{"formula": "cinnabar (mercuric sulfide) (HgS)", "xc": "PET-OMAD-S (machine-learned potential)", "S_298.15 [J/(mol K)]": 86.32, "lab value": "standard entropy 82.4 J/(mol K) (298.15 K, evaluated compilation)"}
{"formula": "WSi", "sg": "P4/nmm, tetragonal", "xc": "DFT-r2SCAN", "S_298.15 [J/(mol K)]": 48.92}
{"formula": "PbSn2Te3", "sg": "P-3m1, trigonal", "xc": "PET-OMAD-S (machine-learned potential)", "S_298.15 [J/(mol K)]": 314.34}
{"formula": "Sc2O2Te", "sg": "P-3m1, trigonal", "xc": "DFT-PBEsol", "S_298.15 [J/(mol K)]": 116.45}